First-principles data

| compound | space group | case | experiment | theory | remark | result |
|---|---|---|---|---|---|---|
| Sr2CoSbO6 | P21/c, monoclinic | - | - | r²SCAN+U | - | largest local spin moment inside an integration sphere 2.99 μ_B; splitting between spin-up and spin-down bands averaged over the top 1 eV of filled states 0.016 eV; avg. spin splitting (CBM to CBM + 1 eV) 0.001 eV; altermagnetic stabilisation energy, min E_other − min EAM 5.7 meV per magnetic atom |
| Ti3Co13 | P-6m2, hexagonal | - | - | r²SCAN | doubtful | cell length a 5.033 Å; lattice parameter c 8.320 Å; theoretical density 8.278 g/cm³; average nearest-neighbor distance ⟨dNN⟩ 2.448 Å; minimum first-shell distance around Ti 2.450 Å; longest Ti–X distance (X = first-shell neighbor) 2.689 Å |
| CaTi4(PO4)6 | R-3 | holes | - | r²SCAN with spin–orbit coupling | The holes are so heavy that they may hop rather than move in bands, which the calculation assumes | thermoelectric power at 900 K and a carrier density of 1e+18 cm⁻³ 844 μV/K; thermoelectric power at 900 K and a carrier density of 1e+19 cm⁻³ 645 μV/K; thermoelectric power at 900 K and a carrier density of 1e+20 cm⁻³ 447 μV/K; thermoelectric power at 900 K and a carrier density of 1e+21 cm⁻³ 246 μV/K |
| BiTeCl | P63mc, hexagonal | - | band gap = 0.7 eV (polar hexagonal layered, optical spectroscopy) | LAK | - | calculated VBM–CBM gap 1.5 eV |
| Au13Al5 | C2/m, monoclinic | - | - | r²SCAN | - | worst-axis ρ0λ 17.4 ×10⁻¹⁶ Ω m² |
| Pr4NS3Cl3 | P63mc, hexagonal | (11-20) surface plane, terminated by Cl (out of PrSCl), with PrS (out of PrSCl) and Pr2NSCl beneath, from the bulk band edges | - | HSE06 | 4f levels left out | surface ionisation energy 6.4 eV |
| CuMg2As2O8 | P-1, triclinic | - | - | r²SCAN | - | V/N 12 A^3/atom |
| SeF | P1 | - | - | r²SCAN+rVV10 shifted to the HSE06 gap | - | long-wavelength refractive index 2.17; electronic contribution to the dielectric constant 4.71; refractive index n (λ = 589 nm) 2.43; optical anisotropy Δn in the long-wavelength limit 0.537; optical birefringence at 589 nm 0.766; optical absorption edge at 1 μm⁻¹ (direct transitions only) 2.45 eV |
| cubic ScNiSb(110) with a TaN(10-10) (P-6m2) overlayer | - | - | - | r²SCAN+rVV10 | - | d_min (film–substrate) 2.05 Å; dipole potential step across the interface 1.53 eV |
| Ti2FeNiSb2 | R3m | at 600 K | - | r²SCAN | - | force from third-order IFCs as % of that from second-order IFCs at classical thermal displacements 19; percent 4-phonon contribution to τ⁻¹ of heat-carrying phonons 5; coherence contribution to lattice thermal conductivity in percent 2 |
| LaCu2Ga | P63/mmc, hexagonal | - | - | r²SCAN | - | E_f -0.4 eV per atom |
| CeCrB4 | Pbam, orthorhombic | - | - | r²SCAN | - | mean atoms-in-molecules (AIM) basin volume for Ce 16.3 Å^3; mean atoms-in-molecules (AIM) basin volume for Cr 9.7 Å^3; mean atoms-in-molecules (AIM) basin volume for B 8.9 Å^3 |
| ScMg3Cu8 | R3m, rhombohedral | - | - | r²SCAN | - | C_abs/V of a small sphere in water (400–700 nm) 21 μm²/μm³; C_abs/V of a small sphere in water (700–1350 nm) 3.2 μm²/μm³ |
| AuInS2 | P63/mmc, hexagonal | - | - | r²SCAN | - | absolute value of eQV_zz/h at the sulfur nucleus 7.13 MHz; highest S NQR frequency 3.57 MHz |
| Ba3Nb4O13 | C2/c, monoclinic | (100) surface plane | - | r²SCAN | about 0.7 eV more on a face of like energy | surface semilocal EA 1.59 eV; surface ionization energy (IE) calculated with a semilocal XC functional 6.27 eV |
| Dy2OS2 | Pnma | O vacancy, in the growth that favours it most | - | r²SCAN with HSE06 band edges | further charges may be stable | defect formation energy at the valence band maximum (q = +2) -3.43 eV; defect formation energy at the valence band maximum (q = +1) -1.43 eV; defect formation energy at the valence band maximum (q = 0) 1.30 eV |
| U2TlSe6 | Immm | +3.6% biaxial strain in the (001) plane | - | OFR2 | doubtful: the k-mesh, or the interpolation on it, may be too coarse | net magnetization 0.4 Bohr magnetons per atom |
| InSbTe3 | R3m, rhombohedral | - | - | r²SCAN with spin–orbit coupling | The undoped crystal's own electrons and holes change the coefficient by 10 μV/K or more up to 10¹⁹ per cm³ at 300 K, up to 10²⁰ at 600 K and up to 10²⁰ at 900 K, and the second set's often at heavier doping and lower temperature too. Those values, of which some even have their sign reversed, hang on the overlap, and on giving electrons and holes the same relaxation time. r2SCAN can close a real gap. HSE06 gives these bands a gap of 0.12 eV | Seebeck coefficient at zero doping and T = 300 K -74 μV/K; Seebeck coefficient at zero doping and T = 600 K -84 μV/K; Seebeck coefficient at zero doping and T = 900 K -70 μV/K |
| Sb4O5Br2 | P21/c | - | - | r²SCAN | - | electron effective mass in a direction tilted 6 degrees from the a axis 0.69 m0; electron m* (∥ b) 0.80 m0; me* at 6° from the ab-plane normal 2.5 m0 |
| KH2PO2 | C2/c, monoclinic | (010) surface plane, terminated by 2 H, with K beneath | - | r²SCAN | - | occupied surface-state energy referenced to the valence band top 0.12 eV; average surface stress (fxx + fyy)/2 (positive in tension) 0.0 N/m |
| SrMgIn | Pnma, orthorhombic | - | - | r²SCAN | metallic, and in good metals electrons carry most of the heat | Pugh's ductility index (B/G) 1.77; vl 3.78 km/s; speed of sound (transverse waves) 2.14 km/s; average speed of sound 2.38 km/s; TD 227 K; κL,min 0.46 W/m·K |
| LaI3 | Cmcm | sheet, 3 layers | - | HSE06+D3(BJ) | - | surface ionisation energy 6.5 eV |
| Dy2Pd2Pb | P4/mbm, tetragonal | - | - | r²SCAN | - | dysprosium 5d density of states at the Fermi energy per eV per dysprosium atom 0.70; palladium 4d density of states at the Fermi energy per eV per palladium atom 0.13; lead 6s density of states at the Fermi energy per eV per lead atom 0.027; lead 6p density of states at the Fermi energy per eV per lead atom 0.41 |
| Sr2BiScO6 | P21/c, monoclinic | Mn-on-Sc substitution (Mn(Sc)) | - | r²SCAN with HSE06 band edges | further charges may be stable | N_unpaired (q = +1) 3; N_unpaired (q = 0) 4; N_unpaired (q = -1) 5; N_unpaired (q = -2) 4; N_unpaired (q = -3) 3; N_unpaired (q = -4) 4 |
| NH4Ti(C2O4)2·2H2O | P6422 | - | - | r²SCAN+U+rVV10 shifted to the HSE06 gap | - | ordinary index no at 589 nm (E ⊥ c) 1.68; index of refraction along c at a wavelength of 589 nm 1.67 |
| Fmmm Rb2P3(011) on P-4m2 InGaSb2(001) [zincblende (100)] | - | - | - | r²SCAN+rVV10 | - | ideal work of separation 0.637 J/m^2; d_min (film–substrate) 2.61 Å; dipole potential step across the interface -2.12 eV |
| CsYSe2 | R3m, rhombohedral | - | - | PBEsol | - | compression modulus 37 GPa |
| C10H16ClNO | P21, monoclinic | - | - | r²SCAN+rVV10 | - | distance to the convex hull 128 meV atom⁻¹; cohesive energy 4.50 eV per atom; theoretical density 1.29 g/cm³ |
| K2ThBr2Cl4 | I4/mmm, tetragonal | - | - | r²SCAN+rVV10 | - | DOS effective mass md* of the conduction band 5.4 m0; effective density of states at the conduction band edge at 300 K 3.1e+20 per cm³; gap to the next-higher conduction band 0.22 eV; hole effective mass mh* 2.3 m0; hole DOS mass mdh 5.9 m0; VB effective density of states at 300 K 3.6e+20 per cm³ |
| La2Fe5B4 | Fmmm, orthorhombic | - | - | r²SCAN | - | C11 272 GPa; C12 97.8 GPa; C13 80.5 GPa; C22 201 GPa; C23 97.4 GPa; C33 250 GPa |
| Al2SbAs | P-4m2, tetragonal | - | - | r²SCAN+rVV10 | - | mass-specific heat capacity at 300 K 0.358 J/(g K) |
| Li4TaO5 | I4/m, tetragonal | - | - | r²SCAN | - | solar absorptivity of the opaque material 78 %; luminous transmittance T_lum for a 10 nm thin film 94 %; hyperbolic bandwidth 0.00 eV; average interband ε₂ between 800 and 2500 nm 7.0 |